DFT results

Within LDA, VFeCoGa in F-43m is found to have a volume of 11.1 Å³ per atom. KRb3Sr4BiAs3 in I4mm was studied in PBEsol, where its volume equals 40.1 Å³ per atom. Sc6TaO12 in R-3 was studied in PBEsol, where its volume equals 11.3 Å³ per atom. Within r²SCAN, tetragonal LaBiV2O8 in I-4m2, no. 119 is found to have a volume of 14.8 Å³ per atom. CuGaF5 in Immm was studied in r²SCAN+U, where its volume equals 12.3 Å³ per atom. Within PBEsol, VRu2WN4 in P3m1 is found to have a volume of 9.5 Å³ per atom. orthorhombic In5As3S3 in Pmm2, no. 25 was studied in PBEsol, where its volume equals 28.2 Å³ per atom. orthorhombic CuMgGe3N5 in P222_1, no. 17 was studied in r²SCAN, where its volume equals 12.3 Å³ per atom. Within BEEF-vdW, rhombohedral MgLaLuSiO6 in R3, no. 146 is found to have a volume of 11.1 Å³ per atom. Sr2PtAl in Amm2 was studied in HSE06, where its volume equals 30.3 Å³ per atom. monoclinic Na2Pu2TiSe6 in C2/m, no. 12 was studied in r²SCAN+rVV10, where its volume equals 26.2 Å³ per atom. Within PBEsol, monoclinic Y2CoSn3 in Cm, no. 8 is found to have a volume of 22.5 Å³ per atom. trigonal BaZnSbH in P3m1, no. 156 was studied in r²SCAN, where its volume equals 23.5 Å³ per atom. Within r²SCAN+rVV10, TiIr in P4/mmm (-0.8% uniaxial strain along [110]) is found to have a volume of 14.8 Å³ per atom. When unstrained TiIr (P4/mmm) is measured, the volume is 15.21 Å³/atom (diffraction). Within MS1, tetragonal Cd3Hg2Se5 in I-4m2, no. 119 is found to have a volume of 29.3 Å³ per atom. Within MACE-MPA-0 (machine-learned potential), monoclinic TaMo6Cr in Cm, no. 8 is found to have a volume of 15.6 Å³ per atom. monoclinic Ca4PbO5 in C2/m, no. 12 was studied in HSE06, where its volume equals 14.6 Å³ per atom. Within PBEsol, hexagonal AgIn in P6/mmm, no. 191 is found to have a volume of 22.2 Å³ per atom. Within r²SCAN, trigonal TlLiIrCl6 in P312, no. 149 is found to have a volume of 24.8 Å³ per atom. Within r²SCAN, tetragonal HfMnRu2 in P4/mmm, no. 123 is found to have a volume of 15.2 Å³ per atom. monoclinic Cu2SiSTeSe in P2_1, no. 4 was studied in PET-MAD-S 1.6 (machine-learned potential), where its volume equals 21.1 Å³ per atom. monoclinic Na3Ag2F4Br in Cm, no. 8 was studied in HSE06, where its volume equals 16.7 Å³ per atom. Within r²SCAN, La2Au4SnGe3 in P-4m2 is found to have a volume of 21.9 Å³ per atom. Within MACE-MPA-0 (machine-learned potential), La3RuSb in Pm-3m is found to have a volume of 31.9 Å³ per atom.